{"formula": "La4SiSn", "sg": "P21/m, #11", "xc": "r2SCAN", "net spin magnetic moment including spin–orbit interaction [μB per formula unit]": 1.26}
{"formula": "MgZrIr2", "sg": "P4/mmm", "case": "193Ir Mössbauer spectrum", "xc": "r2SCAN", "Ir isomer shift relative to Ir metal [mm/s]": 0.56}
{"formula": "V2Si4O11", "sg": "P-1", "xc": "r²SCAN+U", "stiffness matrix element C45 [GPa]": 0.5, "stiffness matrix element C46 [GPa]": -1.4, "stiffness matrix element C56 [GPa]": -7.7}
{"formula": "C17H13BrO2Se", "sg": "P-1", "xc": "r²SCAN+rVV10", "volume per atom [A^3/atom]": 10.3}
{"formula": "B3V2Zr2", "sg": "C2/m, #12", "case": "(010)-plane biaxial strain: +2%", "xc": "PBEsol", "volume per atom [A^3/atom]": 13.7}
{"formula": "eulytite-type Bi4Ge3O12(110)/cubic CdS(110) junction", "xc": "r²SCAN+rVV10", "shortest nearest-neighbour distance across the interface [Å]": 2.20}
{"formula": "CrHfO6Pt", "sg": "P42nm, #102", "xc": "r2SCAN", "average spin moment per Cr atom including induced moments [μ_B]": 2}
{"formula": "PtSi3P2", "sg": "P1", "case": "Se on P's site, site 1a at 0.44 0.68 0.33, in the growth that favours it most", "xc": "r²SCAN with HSE06 band edges", "remark": "further charges may be stable", "energy of formation for net charge +1 with the electron chemical potential at the VBM [eV]": 0.11, "energy of formation for net charge 0 with the electron chemical potential at the VBM [eV]": 1.12}
{"formula": "Co4Hf3Mg", "sg": "R-3m, #166", "xc": "r2SCAN", "L*": 74, "CIELAB a*": 1, "yellowness (b*)": -2, "CIE 1976 a,b chroma": 2}
{"formula": "divanadium pentoxide", "sg": "P4/n, #85", "xc": "r²SCAN+rVV10", "volume per atom [A^3/atom]": 12.2, "measured": "V2O5 (Pmmn): volume 12.91 Å³/atom (diffraction)"}
{"formula": "Cu12Ga3Ge", "sg": "P4/mmm, #123", "xc": "r2SCAN", "ρλ along the worst axis [×10⁻¹⁶ Ω m²]": 9.30}
{"formula": "Mn5O16Ti3", "sg": "Cm, #8", "xc": "HSE06", "calculated Eg (direct) [eV]": 3.34}
{"formula": "BaO8S2Sr", "sg": "P-3m1, #164", "xc": "r2SCAN", "me* (∥ ab) [m_e]": 0.68, "me* along c [m_e]": 0.75}
{"formula": "PtSeSn", "sg": "Pca21, #29", "case": "substitutional F impurity at the Se site (F_Se)", "xc": "r²SCAN with HSE06 band edges", "remark": "further charges may be stable", "(+1/0) CTL above the VBM [eV]": 0.64, "(+1/0) CTL below the CBM [eV]": 0.00}
{"formula": "AlGa2Ir2NiTi3", "sg": "Amm2, #38", "xc": "PBEsol", "volume per atom [A^3/atom]": 14.4}
{"formula": "Co2CuFe3O24P6", "sg": "R3, #146", "xc": "HSE06", "max abs(m) in Fe atomic spheres [μ_B]": 4.00, "max abs(m) in Co atomic spheres [μ_B]": 3.17, "max abs(m) in Cu atomic spheres [μ_B]": 1.18}
{"formula": "SrPd5", "sg": "P6/mmm", "xc": "r2SCAN", "ε″ (interband, 0.5 eV)": 35, "ε″ (interband, 0.75 eV)": 36, "ε″ (interband, 1 eV)": 40, "ε″ (interband, 1.25 eV)": 40, "ε″ (interband, 1.5 eV)": 29, "ε″ (interband, 2 eV)": 17}
{"formula": "GaIn2Zn", "sg": "P4/mmm, #123", "xc": "r2SCAN", "⟨V_Bader⟩(Zn) [Å3]": 18.0, "⟨V_Bader⟩(In) [Å3]": 22.8, "⟨V_Bader⟩(Ga) [Å3]": 20.9}
{"formula": "AuPt2S4", "sg": "P2/m, #10", "xc": "r²SCAN shifted to the HSE06 gap", "n(589 nm) for E ⊥ bc": 4.72, "refractive index at 589 nm for light polarized along b": 4.50, "refractive index nc at 589 nm": 4.83}
{"formula": "Fe4Ni3", "sg": "I4/mmm, #139", "xc": "r2SCAN", "reflectivity (450 nm) [%]": 56, "reflectivity (550 nm) [%]": 61, "reflectivity (633 nm) [%]": 60, "reflectivity (650 nm) [%]": 60}
{"formula": "barium ruthenium trioxide", "sg": "P3m1, #156", "xc": "r2SCAN", "net spin moment [Bohr magnetons per atom]": 0.00, "measured": "BaRuO3 (3C cubic perovskite, Pm-3m): saturation moment per atom 0.16 μB"}
{"formula": "Cu2LiP2Y", "sg": "P-3m1, #164", "case": "hole carriers", "xc": "HSE06 with spin–orbit coupling", "peak thermoelectric power factor per relaxation time at 300 K [×10¹⁰ W/(m K² s)]": 5.5, "peak thermoelectric power factor per relaxation time at 600 K [×10¹⁰ W/(m K² s)]": 20, "peak thermoelectric power factor per relaxation time at 900 K [×10¹⁰ W/(m K² s)]": 38}
{"formula": "lithium zinc orthogermanate", "sg": "Pc, #7", "xc": "r2SCAN", "remark": "signs depend on the cell's orientation", "bare electronic contribution to r11 [pm/V]": -0.50, "bare electronic contribution to r31 [pm/V]": 0.22, "bare electronic contribution to r53 [pm/V]": 0.21, "bare electronic contribution to r21 [pm/V]": 0.01, "bare electronic contribution to r62 [pm/V]": 0.01, "bare electronic contribution to r13 [pm/V]": -0.14}
{"formula": "SnW2Se6", "sg": "P-1", "xc": "r²SCAN+rVV10", "calculated band gap Eg [eV]": 0.77}
{"formula": "Cd(0001) on HfN(001) (rock salt structure)", "xc": "r²SCAN+rVV10", "interfacial work of separation [J/m²]": 1.52, "effective work of adhesion min(W_sep, 2γ_metal) [J/m²]": 0.92, "equilibrium wetting angle θeq [deg]": 0, "interfacial separation [Å]": 2.96}
{"formula": "barium bromate", "sg": "Fdd2, #43", "xc": "HSE06", "calculated Eg (direct) [eV]": 6.28, "calculated electronic band gap Eg with SOC included [eV]": 6.12}
{"formula": "Cl2Gd2Ge", "sg": "P-3m1, #164", "xc": "r²SCAN+rVV10", "dNN(Gd–Cl) [Å]": 2.84, "dNN(Gd–Ge) [Å]": 2.89}
{"formula": "Y3GaS6", "sg": "Cmc21", "case": "at 600 K", "xc": "r2SCAN", "lattice thermal conductivity κL in the a direction [W/m-K]": 2.0, "lattice thermal conductivity along the b axis [W/m-K]": 1.5, "κL,c [W/m-K]": 2.1}
{"formula": "O8P2SnTi", "sg": "P21/m, #11", "xc": "r²SCAN+rVV10", "bulk modulus divided by modulus of rigidity": 2.13, "longitudinal acoustic velocity [km/s]": 4.94, "transverse wave speed cT [km/s]": 2.65, "average speed of sound [km/s]": 2.96, "θ_Debye [K]": 374, "κL,min [W/m-K]": 1.0}
{"formula": "Ca2Pd2Si", "sg": "Immm, #71", "xc": "r²SCAN+SOC", "volume per atom [A^3/atom]": 20.7}
{"formula": "Sr6CaHf(BO3)6", "sg": "R-3", "case": "at 300 K", "xc": "r2SCAN", "percentage ratio of third-order to harmonic forces under classical thermal sampling": 14, "four-phonon scattering as a percentage of all scattering of heat-carrying phonons": 13, "tunnelling contribution as a percentage of thermal conductivity": 32}
{"formula": "InNbO4", "sg": "Cmcm", "xc": "r²SCAN shifted to the HSE06 gap", "RI at 589 nm (along a)": 1.90, "refractive index at 589 nm for light polarized along b": 1.96, "refractive index nc at 589 nm": 1.99}